Values from experiment

When BaLi9B15CO30 (P-31c, Z = 2, 298 K, diffraction) is measured, the unit cell volume is 1030 Å³. When KLiS (anti-PbFCl, P4/nmm, Z = 2) is measured, the unit cell volume is 129.8 Å³. Researchers measured NaMg3Al6B3Si6O27(OH)4 (dravite (tourmaline), R3m, hexagonal axes, 162 atoms per cell, 298 K) and found that its unit cell volume is 1589 Å³. When Cu2O (cubic, Pn-3m, 6 atoms per cell) is measured, the unit cell volume is 74.09 Å³. Researchers measured NdBa2NbO6 (Fm-3m, 40 atoms per cell) and found that its unit cell volume is 617.6 Å³. When SmCrS3 (Pnma, Z = 4) is measured, the unit cell volume is 370.6 Å³. Researchers measured BaTl2Hg2 (P42/mnm, 20 atoms per cell, 293 K, diffraction) and found that its unit cell volume is 579 Å³. When Ni(ReO4)2 (trigonal, P-3m1, 11 atoms per cell) is measured, the unit cell volume is 171 Å³. Researchers measured LaSI (Pbca, Z = 8, 293 K, synchrotron powder XRD) and found that its unit cell volume is 761.6 Å³. Researchers measured Cu3Au (Pm-3m, 4 atoms per cell, quoted from Okamoto et al.) and found that its unit cell volume is 52.42 Å³. Researchers measured CuHgSBr (Pbam, 32 atoms per cell, diffraction) and found that its unit cell volume is 759 Å³. When CuV2S4 (Fd-3m, Z = 8, 295 K, powder X-ray diffraction) is measured, the unit cell volume is 943.5 Å³.